We ran r2SCAN meta-GGA on Na₃Cr₂ZrSe₆ (space group C2/m, #12) and found that its J_s is 0.31 T and its spin polarization of the density of states at the Fermi level is 100 %.

We ran r2SCAN meta-GGA on Rb₃TiF₈ (space group Cmcm, #63) and found that its J_s is 0.051 T.

When K₂BaPuBr₈ (space group P2/m, #10) is calculated with r2SCAN+U, the J_s is 0.096 T.

We ran r2SCAN meta-GGA on Nb8O3(PO4)(P2O7)7 (space group P1) and found that its J_s is 0.033 T.

We ran r2SCAN meta-GGA on NiPd₁₂Cu₃ (space group P4/mmm, #123) and found that its J_s is 0.16 T.

We ran r2SCAN meta-GGA on RuIr₃Cu₂B₃ (space group Amm2, #38) and found that its J_s is 0.019 T and its spin polarization of the density of states at the Fermi level is -7 %.

When Y₆MgIn (space group P4/mmm, #123) is calculated with r2SCAN meta-GGA, the J_s is 0.16 T and the spin polarization of the density of states at the Fermi level is 43 %.

We ran r2SCAN meta-GGA on LaMgMnSi₂ (space group I4̄m2, #119) and found that its J_s is 0.42 T and its spin polarization of the density of states at the Fermi level is -28 %.

We ran r2SCAN meta-GGA on TaFeAl (space group Amm2) and found that its J_s is 0.26 T and its spin polarization of the density of states at the Fermi level is 17 %.

When Fe₂NiAl (space group Immm, #71) is calculated with r2SCAN meta-GGA, the J_s is 1.39 T and the spin polarization of the density of states at the Fermi level is -38 %. In experiments on Fe2NiAl (inverse Heusler, Hg2CuTi type, F-43m), the saturation moment per atom is 1.115 μB (SQUID magnetometry).

When HfCrGe (space group P-62m) is calculated with r2SCAN meta-GGA, the J_s is 0.48 T and the spin polarization of the density of states at the Fermi level is -29 %.

When Ba₂Ag₂NpS₅ (space group C2/m, #12) is calculated with r2SCAN+rVV10, the J_s is 0.14 T.

We ran r2SCAN meta-GGA on Co3FeSe4 (space group Cm) and found that its J_s is 0.069 T and its spin polarization of the density of states at the Fermi level is 95 %.

We ran r2SCAN meta-GGA on Y2Sc4Au3C3 (space group C2/c) and found that its J_s is 0.070 T and its spin polarization of the density of states at the Fermi level is 31 %.

When CoRhIr₂ (space group I4/mmm, #139) is calculated with r2SCAN meta-GGA, the J_s is 0.58 T and the spin polarization of the density of states at the Fermi level is -24 %.

When Ba₃LuPd₂O₉ (space group P6₃/mmc, #194) is calculated with r2SCAN meta-GGA, the J_s is 0.054 T and the spin polarization of the density of states at the Fermi level is -83 %.

When Li2Y2PaSe6 (space group C2/m) is calculated with r2SCAN+rVV10, the J_s is 0.042 T.

We ran r2SCAN meta-GGA on Y₂CoIr₄Si₃ (space group P4̄m2, #115) and found that its J_s is 0.14 T and its spin polarization of the density of states at the Fermi level is 2 %.

We ran r2SCAN meta-GGA on Sr₄GaBi (space group C2/c, #15) and found that its J_s is 0.048 T and its spin polarization of the density of states at the Fermi level is 23 %.

We ran r2SCAN meta-GGA on KSrF₄ (space group I4₁/amd, #141) and found that its J_s is 0.11 T and its spin polarization of the density of states at the Fermi level is -100 %.

We ran r2SCAN+rVV10 on Cs₂KCu₂Br₆ (space group C2/m, #12) and found that its J_s is 0.030 T and its spin polarization of the density of states at the Fermi level is -100 %.

When La2IrPt3As4 (space group P-4m2) is calculated with r2SCAN meta-GGA, the J_s is 0.025 T and the spin polarization of the density of states at the Fermi level is -6 %.

When C15H16ClCuN3O2 (space group P-1) is calculated with r2SCAN+rVV10, the J_s is 0.033 T.

We ran r2SCAN+U on Cs₂LiCrO₄ (space group Cc, #9) and found that its J_s is 0.078 T.